DFT results

Within HSE06@PBE, WSTe (space group P63mc) is found to have a calculated band-gap energy of 1.0 eV. Measurements on ScN (Fm-3m) find a band gap of 0.9 eV. rock-salt ScN (space group Fm-3m) was studied in revPBE, where its calculated band-gap energy equals 0.0 eV. Within HSE06, trigonal K3PaNb2O9 (space group P-3m1, trigonal) is found to have a calculated band-gap energy of 3.7 eV. When AlVTe2O8 (P21/c) is measured, the band gap is 2.9 eV (UV-vis diffuse reflectance). monoclinic AlVTe2O8 (space group P21/c, monoclinic) (using the r2SCAN-rVV10 relaxed structure) was studied in DD-r2SCANH with spin-orbit coupling, where its calculated band-gap energy equals 4.7 eV. VReFe4 (space group F-43m) (-1% biaxial strain in the (001) plane) was studied in LDA, where its calculated band-gap energy equals 0.0 eV. Within HSE06, hexagonal CaAg3B (space group P-6m2, hexagonal) (same cell size and shape as CaPt3B) is found to have a calculated band-gap energy of 0.0 eV. Within PBEsol, trigonal Be3Cu5S6Se2 (space group P3m1, trigonal) is found to have a calculated band-gap energy of 0.0 eV. Within r2SCAN, trigonal Sc2ZnGa3 (space group P3m1, trigonal) is found to have a calculated band-gap energy of 0.0 eV. tetragonal Fe5Al6 (space group I4/mmm, tetragonal) was studied in BEEF-vdW, where its calculated band-gap energy equals 0.0 eV. Experiment gives Tb4GaSbS9 (Aea2) a band gap of 2.44 eV (orthorhombic). orthorhombic Tb4GaSbS9 (space group Aea2, orthorhombic) was studied in r2SCAN0 (remark: 4f levels left out), where its calculated band-gap energy equals 4.1 eV. Within HSE06, monoclinic K2NaPuBr6 (space group P21/c, monoclinic) is found to have a calculated band-gap energy of 3.5 eV. tetragonal Sr2PdH4 (space group I4/mmm, tetragonal) was studied in LDA, where its calculated band-gap energy equals 1.0 eV. Experiment gives RbBiGeS4 (monoclinic) a band gap of 2.23 eV. RbBiGeS4 (space group P21/c) was studied in HSE06, corrected for spin-orbit coupling, where its calculated band-gap energy equals 2.5 eV. trigonal BaMg5As4 (space group P-3m1, trigonal) was studied in HSE06, where its calculated band-gap energy equals 1.4 eV. Within HSE06+D3(BJ), monoclinic In2Se3S2 (space group Cm, monoclinic) is found to have a calculated band-gap energy of 1.4 eV. tetragonal PtZn2In (space group I-4m2, tetragonal) was studied in HSE06, where its calculated band-gap energy equals 0.0 eV.